Within PET-OMAD-S (machine-learned potential), Mg3BeP2N6 in P1 is found to have an average linear CTE at room temperature of 4.876 10⁻⁶/K, an average Grüneisen parameter at room temperature of 0.970, a constant-pressure heat capacity (Cp) at room temperature of 185.4 J/(mol K) and an entropy at 298.15 K of 137.6 J/(mol K).
Within r2SCAN, Sc5Ru4Pd in P4/mmm is found to have an energy above hull (E_hull) of 4 meV/atom, a cohesive energy of 5.63 eV/atom, a DOS(E_F) of 0.51 per eV per atom, a bare Sommerfeld coefficient of 12.1 mJ/(mol K²) and a volumetric mass density of 7.38 g/cm³.
Within r2SCAN, IrPt2Ag in R-3m is found to have an energy above hull (E_hull) of 92 meV/atom, a cohesive energy of 5.29 eV/atom, a DOS(E_F) of 0.78 per eV per atom, a bare Sommerfeld coefficient of 7.32 mJ/(mol K²), a volumetric mass density of 18.64 g/cm³ and a spin-orbit-corrected formation energy per atom of 0.051 eV/atom.
Within r2SCAN, Ti4CrMn5 in P4/mmm is found to have an energy above hull (E_hull) of 11 meV/atom, a cohesive energy of 3.94 eV/atom, a DOS(E_F) of 0.82 per eV per atom, a bare Sommerfeld coefficient of 19.3 mJ/(mol K²) and a volumetric mass density of 6.17 g/cm³.
Within r2SCAN, MnRh4Ga3 in R-3m is found to have an energy above hull (E_hull) of 0.0 meV/atom, a cohesive energy of 4.93 eV/atom, a DOS(E_F) of 0.17 per eV per atom, a bare Sommerfeld coefficient of 3.20 mJ/(mol K²) and a volumetric mass density of 10.31 g/cm³.
Ni3BeSi4 in P-1 was studied in PBEsol+DMFT at 600 K with a fixed double counting, where its proportion of states on the magnetic ions at the poorer edge of the DMFT band gap, defined as 0 if the gap is absent or set by a broad band equals 0.00 % and its electronic heat capacity coefficient by DMFT equals 4.0 mJ/(mol K²).
LaMg5Cu2 in Immm was studied in r2SCAN, where its energy above hull (E_hull) equals 25 meV/atom, its cohesive energy equals 2.64 eV/atom, its DOS(E_F) equals 0.56 per eV per atom, its bare Sommerfeld coefficient equals 10.64 mJ/(mol K²) and its volumetric mass density equals 3.70 g/cm³.
Ba2GaZrSe5 in Cmc2_1 was studied in r²SCAN+rVV10, where its energy above hull (E_hull) equals 70 meV/atom, its cohesive energy equals 4.71 eV/atom, its DOS(E_F) equals 0.23 per eV per atom, its bare Sommerfeld coefficient equals 4.95 mJ/(mol K²) and its volumetric mass density equals 5.47 g/cm³.
Within first-order quasi-harmonic phonons in HSE06 (with r²SCAN's k-mesh correction), zirconium orthosilicate (ZrSiO4) in I4_1/amd is found to have an α_L (directional avg., 300 K, HSE06) of 2.9 10⁻⁶/K, a HSE06 mean CLTE, 300 K to 1000 K of 4.0 10⁻⁶/K, a mode-averaged Gruneisen parameter ⟨γ⟩ from HSE06 at room temperature of 0.76, an isochoric temperature derivative of pressure at room temperature from the HSE06 hybrid functional of 1.90 MPa/K, a HSE06-calculated bulk modulus in the Reuss approximation at room temperature of 216.5 GPa and a constant-pressure heat capacity C_p at room temperature (HSE06) of 99.6 J/(mol K). Experimentally, it has a linear thermal expansion coefficient of 4 10⁻⁶/K (zircon, ceramic, mean), a Grüneisen parameter of 1.071 (zircon, 298 K), a bulk modulus of 227 GPa (zircon, tetragonal, single crystal, high-pressure single-crystal XRD) and a heat capacity of 101 J/(mol K) (zircon, 294 to 324 K, mean over range).
HfNb2Si2C5 in P3m1 was studied in PBEsol+DMFT, where its linear specific heat coefficient γ equals 9.59 mJ/(mol K²).
Cr2CoPt9 in P4/mmm was studied in r2SCAN, where its energy above hull (E_hull) equals 0.0 meV/atom, its cohesive energy equals 5.50 eV/atom, its DOS(E_F) equals 1.06 per eV per atom, its bare Sommerfeld coefficient equals 30.1 mJ/(mol K²), its volumetric mass density equals 18 g/cm³ and its spin-orbit-corrected formation energy per atom equals -0.252 eV/atom.
Hf2NbSb in P4/mmm was studied in PBEsol+DMFT, where its linear specific heat coefficient γ equals 5.952 mJ/(mol K²).